With r2SCAN meta-GGA, we obtain for cubic PtIn6Ga2O8 (Fm-3m) an ion-clamped dielectric constant of 6.63, an ε_ionic of 8.01, a refr. index of 2.58, a birefringence Δn of 0.000, a reflectance in the transparent region below the gap of 0.194 and an electronic part of the polarisability (α_el) of 39.3 Å³ per formula unit. With HSE06 hybrid DFT, we obtain for orthorhombic Ba2BiScO5 (Cmc2_1) an ion-clamped dielectric constant of 4.42, a refr. index of 2.10, a birefringence Δn of 0.183, a reflectance in the transparent region below the gap of 0.126 and an electronic part of the polarisability (α_el) of 19.4 Å³ per formula unit. With HSE06 hybrid DFT, we obtain for orthorhombic Fe2Mo3O8 (Cmc2_1) an ion-clamped dielectric constant of 6.08, a refr. index of 2.47, a birefringence Δn of 0.482, a reflectance in the transparent region below the gap of 0.179 and an electronic part of the polarisability (α_el) of 22.0 Å³ per formula unit. Experiment gives Fe2Mo3O8 (P63mc) an electronic permittivity of 4.7 (in the basal plane, at a low temperature, by infrared reflectivity, on a single crystal). Calculations on trigonal MgCdTe2 (P3m1) with HSE06 hybrid DFT yield an ion-clamped dielectric constant of 5.87, a refr. index of 2.42, a birefringence Δn of 0.005, a reflectance in the transparent region below the gap of 0.173 and an electronic part of the polarisability (α_el) of 20.1 Å³ per formula unit. With r²SCAN and PBEsol+U, we obtain for orthorhombic Mg3CrN3 (Cmcm) (remark: has imaginary modes) an ion-clamped dielectric constant of 8.97, a refr. index of 3.00, a birefringence Δn of 0.872, a reflectance in the transparent region below the gap of 0.249, an electronic part of the polarisability (α_el) of 14.1 Å³ per formula unit and a maximum polar LO phonon wavenumber of 905 cm⁻¹. With r²SCAN and HSE06, we obtain for triclinic La5Gd3O12 (P1) an ion-clamped dielectric constant of 3.74, an ε_ionic of 12.7, a refr. index of 1.93, a birefringence Δn of 0.003, a reflectance in the transparent region below the gap of 0.101 and an electronic part of the polarisability (α_el) of 39.6 Å³ per formula unit. Calculations on orthorhombic Na2Cd(PO4)F (Pnma) with HSE06 hybrid DFT yield an ion-clamped dielectric constant of 2.50, a refr. index of 1.58, a birefringence Δn of 0.042, a reflectance in the transparent region below the gap of 0.050 and an electronic part of the polarisability (α_el) of 8.94 Å³ per formula unit. Calculations on monoclinic ZrSnO4 (P2/c) with r2SCAN meta-GGA yield an ion-clamped dielectric constant of 4.38, a lowest zone-centre optical mode frequency of 135 cm⁻¹ and a highest Γ-point phonon frequency including LO–TO splitting of 753 cm⁻¹. Calculations on hexagonal Tb3CuSiS7 (P6_3) with r2SCAN meta-GGA yield an ion-clamped dielectric constant of 6.90, an ε_ionic of 8.19, a refr. index of 2.63, a birefringence Δn of 0.063, a reflectance in the transparent region below the gap of 0.201 and an electronic part of the polarisability (α_el) of 38.3 Å³ per formula unit. Calculations on KNp(SO4)2 (P-1) with HSE06 hybrid DFT yield an ion-clamped dielectric constant of 2.81, a refr. index of 1.68, a birefringence Δn of 0.070, a reflectance in the transparent region below the gap of 0.064 and an electronic part of the polarisability (α_el) of 14.3 Å³ per formula unit. With HSEsol, we obtain for CsHgScSeS2 (Cmcm) an ion-clamped dielectric constant of 5.48, a lowest zone-centre optical mode frequency of 27 cm⁻¹ and a highest Γ-point phonon frequency including LO–TO splitting of 339 cm⁻¹. With HSE06 hybrid DFT, we obtain for monoclinic Rb2NaMnO4 (P2_1/m) an ion-clamped dielectric constant of 2.77, a refr. index of 1.67, a birefringence Δn of 0.028, a reflectance in the transparent region below the gap of 0.062 and an electronic part of the polarisability (α_el) of 12.3 Å³ per formula unit. With HSE06 hybrid DFT, we obtain for rhombohedral InGeTe3 (R-3) an ion-clamped dielectric constant of 11.0, a refr. index of 3.31, a birefringence Δn of 0.668, a reflectance in the transparent region below the gap of 0.287 and an electronic part of the polarisability (α_el) of 29.2 Å³ per formula unit. With HSE06 hybrid DFT, we obtain for Cs2LiGaF6 (P-3m1) an ion-clamped dielectric constant of 2.13, a refr. index of 1.46, a birefringence Δn of 0.005, a reflectance in the transparent region below the gap of 0.035 and an electronic part of the polarisability (α_el) of 11.1 Å³ per formula unit. With HSE06 hybrid DFT, we obtain for monoclinic YMnTeO6 (C2/c) an ion-clamped dielectric constant of 3.86, a refr. index of 1.96, a birefringence Δn of 0.217, a reflectance in the transparent region below the gap of 0.106 and an electronic part of the polarisability (α_el) of 13.1 Å³ per formula unit. Calculations on tetragonal Cu2CdO4 (I4_1/a) with r2SCAN meta-GGA yield an ion-clamped dielectric constant of 9.68, an ε_ionic of 3.87, a refr. index of 3.11, a birefringence Δn of 0.761, a reflectance in the transparent region below the gap of 0.264 and an electronic part of the polarisability (α_el) of 13.2 Å³ per formula unit.